Computed values

Task: estimate the r2SCAN meta-GGA result for cubic Zr3Zn3C (Fd-3m).
Answer: calculated band gap 0.00 eV

Q: What does GW (G0W0 from r²SCAN) give for trigonal Rb2La2SSe3 (P3m1) (cell parameters taken from Cs2La2SSe3)?
A: The calculated band gap is 3.59 eV.

Q: What does HSE06 hybrid DFT give for orthorhombic BaNiSi (Cmce)?
A: The calculated band gap is 0.00 eV.

Task: estimate the SOGGA result for Cd2Sn2PSb3 (C2) (-1.2% biaxial strain in the (001) plane).
Answer: calculated band gap 0.00 eV

Q: What does HSE06+D3(BJ) give for monoclinic Ga3SeS2 (Cm)?
A: The calculated band gap is 2.25 eV.

Task: estimate the HSE06 hybrid DFT result for Ba4Rh3ZrO12 (R-3m).
Answer: calculated band gap 0.00 eV

Task: estimate the HSE06 hybrid DFT result for trigonal HgGaTeCl (P3m1).
Answer: calculated band gap 2.21 eV

Task: estimate the GGA-PBEsol result for a (0001) film of Mg6Ir2Rh (about 8 Å thick (on the ordered crystal's own axes), with Hg for the outermost Mg).
Answer: calculated band gap 0.00 eV

Q: What does GGA-PBEsol give for Mg2Cd3Se3Te2 (R3m)?
A: The calculated band gap is 0.34 eV.

Q: What does r²SCAN+rVV10 give for orthorhombic Rb2NaGeBr5 (Cmc21)?
A: The calculated band gap is 2.49 eV.

Q: What does HSE06 hybrid DFT give for A-type La2O3?
A: The calculated band gap is 5.26 eV.
Experimentally, it has a band gap of 5.4 eV (single crystal, optical absorption edge).

Q: What does GGA-PBEsol give for monoclinic CoVRhSe4 (Cm)?
A: The calculated band gap is 0.00 eV.

Task: estimate the HSE06 hybrid DFT result for trigonal Mg5Te4Se (P3m1).
Answer: calculated band gap 2.71 eV

Task: estimate the DFT-LDA result for triclinic CH3N3O2S (P-1).
Answer: calculated band gap 4.03 eV

Task: estimate the r²SCAN+D3(BJ)-ATM result for IrSnTe4 (P2/m).
Answer: calculated band gap 0.00 eV

Q: What does HSE06 hybrid DFT give for orthorhombic Ca2InGaO5 (Ima2)?
A: The calculated band gap is 3.11 eV.

Task: estimate the WC result for tetragonal Cu3Bi (I4/mmm).
Answer: calculated band gap 0.00 eV

Task: estimate the HSE06 hybrid DFT result for monoclinic Ba8FeNb6O24 (C2/m).
Answer: calculated band gap 1.97 eV

Q: What does HSE06+D3 give for monoclinic InSbS4 (P2/m) (-1% strain applied along the [010] axis)?
A: The calculated band gap is 1.18 eV.

Q: What does HSE06 hybrid DFT give for orthorhombic ScIn2S4 (Imma)?
A: The calculated band gap is 0.00 eV.

Q: What does HSE06 hybrid DFT give for orthorhombic Tb3NS3 (Pnma) (remark: 4f levels left out)?
A: The calculated band gap is 2.22 eV.

Q: What does CAM-B3LYP give for rhombohedral Sn4SO7 (R3)?
A: The calculated band gap is 4.26 eV.

Task: estimate the r2SCAN meta-GGA result for triclinic CuAg3In (P-1).
Answer: calculated band gap 0.00 eV

Task: estimate the DFT-LDA result for cubic Na3AgCl3Br (Pm-3m).
Answer: calculated band gap 1.44 eV

Q: What does HSE06 hybrid DFT give for rhombohedral CuSe (R3m)?
A: The calculated band gap is 0.00 eV.

Q: What does HSE06+D3(BJ) give for monoclinic SnTe2 (P21/c)?
A: The calculated band gap is 0.75 eV.

Q: What does revTPSS give for Mo (+1% strain applied along the [110] axis)?
A: The calculated band gap is 0.00 eV.
As measured, unstrained Mo (Im-3m) has a band gap of 0 eV (a metal, no gap).

Q: What does HSEsol give for monoclinic VReS4 (Cm) (at a pressure of 4 GPa)?
A: The calculated band gap is 0.00 eV.

Q: What does r²SCAN+rVV10 give for monoclinic K2CrP2S7 (C2/m)?
A: The calculated band gap is 1.68 eV.

Task: estimate the r2SCAN meta-GGA result for monoclinic Ca2Mo2Si2C (C2/m).
Answer: calculated band gap 0.00 eV

Q: What does DD-r²SCANH give for BaSeP2O8 (C2/m) (-1.5% biaxial strain in the (001) plane)?
A: The calculated band gap is 5.38 eV.

Q: What does GGA-PBEsol give for trigonal InAl2BSb4 (P3m1)?
A: The calculated band gap is 0.00 eV.